When Ba2Pd6SiP [R-3m] is calculated with r2SCAN meta-GGA, the bulk modulus is 101 GPa.
When ZrNbCr4 [F-43m] is calculated with r2SCAN meta-GGA, the shear modulus is 72.1 GPa, the Young's modulus is 195 GPa, the Poisson ratio is 0.35, the density is 7.57 g/cm³, the hydrostatic bulk modulus is 216 GPa and the universal anisotropy index is 0.07.
We ran r2SCAN+rVV10 shifted to the HSE06 gap on monoclinic C3H9Cl4SSb [No. 15] and found that its refractive index at long wavelengths is 1.88, its electronic permittivity is 3.55, its refractive index at 589 nm is 1.95, its birefringence at long wavelengths is 0.093, its birefringence at 589 nm is 0.130 and its Abbe number is 16.
When V_Y in cubic yttrium(III) oxide (8a position with (x, y, z) = (0, 0, 0)) is calculated with r2SCAN with HSE06 band edges, the emission width at 300 K (electron capture at charge -2) is 0.64 eV.
When N substituting for O (site 1 of 2) in LiGaMn2O6 [R3] (16.7% N) is calculated with DFT (PBEsol), the theoretical widest gap near the Fermi level is 0.405 eV and the theoretical gap between filled and empty levels is 0.405 eV.
We ran r2SCAN meta-GGA on rhombohedral Al2BiLaO6 [No. 146] and found that its formation energy is -2.93 eV/atom.
When BaScLiSSe2 [Cmcm] (+2% biaxial strain in the (100) plane) is calculated with r2SCAN meta-GGA, the lowest optical phonon at the zone centre (negative if imaginary) is 60.82 cm⁻¹, the mean electronic relative permittivity is 6.134 and the long-wavelength refractive index (mean over directions) is 2.477.
When MgIn3 [Pm-3m] is calculated with r2SCAN meta-GGA, the plasma frequency is 8.95 eV, the rms Fermi velocity is 15.0 ×10⁵ m/s and the resistivity times mean free path is 9.47 ×10⁻¹⁶ Ω m².
We ran r2SCAN with spin–orbit coupling on tetragonal AuH5Na2 [No. 107] and found that its valence spin splitting is 18 meV, its valence spin splitting coefficient α is 0.25 eV Å, its conduction spin splitting is 3 meV and its conduction spin splitting coefficient α is 0.17 eV Å.
We ran r2SCAN meta-GGA on tetragonal BaMgZn3 [No. 131] and found that its interband ε2 (3 eV) is 8.1 and its interband ε2 (5 eV) is 3.6.
When Pnnm Pd2B(010) on F-43m GaSb(110) is calculated with r2SCAN+rVV10 (remark: this method failed a lab check: work of separation), the work of separation is 1.49 J/m².
We ran r2SCAN with HSE06 band edges on a Ru2Si contact on Si (110) and found that its electron barrier is 0.705 eV and its hole barrier is 0.414 eV.
We ran r2SCAN+D4 on AlB2-type titanium diboride and found that its elastic constant C33 is 476 GPa, its elastic constant C44 is 275 GPa and its elastic constant C66 is 312 GPa. In experiments on it, the C33 is 440 GPa (hexagonal, single crystal, 298 K), the C44 is 262.6 GPa (single crystal, 300 K) and the C66 is 299 GPa (single crystal, 300 K, rectangular parallelepiped resonance).
When orthorhombic AlLa3O6 [No. 36] is calculated with r2SCAN+rVV10, the formation energy is -3.67 eV/atom.
When cubic YZn2 [No. 227] is calculated with r2SCAN meta-GGA, the reflectance (450 nm) is 42 %, the reflectance (550 nm) is 63 %, the reflectance (633 nm) is 67 % and the reflectance (650 nm) is 69 %.
When orthorhombic Ag3Sn (001) on top of tetragonal ZnF2 (100) is calculated with r2SCAN+rVV10, the shortest distance across is 2.57 Å and the interface dipole is -0.32 eV.
When tetragonal N6Ta2Y3 [No. 139] is calculated with r2SCAN meta-GGA, the interband ε2 (3 eV) is 5.8 and the interband ε2 (5 eV) is 10.
We ran r2SCAN meta-GGA on tetragonal Fe2Ge2Yb [No. 139] and found that its states at Fermi level with spin-orbit coupling is 1.44 per eV per atom.
We ran r2SCAN with HSE06's shift on non-crystalline SiC0.085N0.324 (mass density 2.488 g cm⁻³) (remark: a learned potential made the glass; this method failed a lab check: refractive index) and found that its refractive index at 633 nm is 3.534.
When ScZr2 [C2/m] is calculated with r2SCAN meta-GGA, the absorption of a small sphere in water (400 to 700 nm) is 13 μm²/μm³ and the absorption of a small sphere in water (700 to 1350 nm) is 4.5 μm²/μm³.
We ran r2SCAN+rVV10 on non-crystalline Hf15.2Zr14La9.8O36.6N24.4 (remark: a learned potential made the glass) and found that its density is 7.29 g/cm³.
We ran DFT (PBEsol) on the (110) orthorhombic Si4TiV surface [No. 22] (6.0 Å thin film) and found that its density of states within about 0.2 eV of the Fermi level is 0.626 states/eV per atom, its spin polarisation near the Fermi level is 24.23 % and its largest spin moment on one atom is 1.045 μB.
When AuZn3 [P63/mmc] is calculated with r2SCAN meta-GGA, the resistivity times mean free path along worst axis is 9.92 ×10⁻¹⁶ Ω m².
When Tl2PdF4 [C2/m] is calculated with r2SCAN meta-GGA, the electrons per atom (filled shells, F 2p) is 5.6 and the band centre from the valence band top (filled shells, F 2p) is -4.04 eV.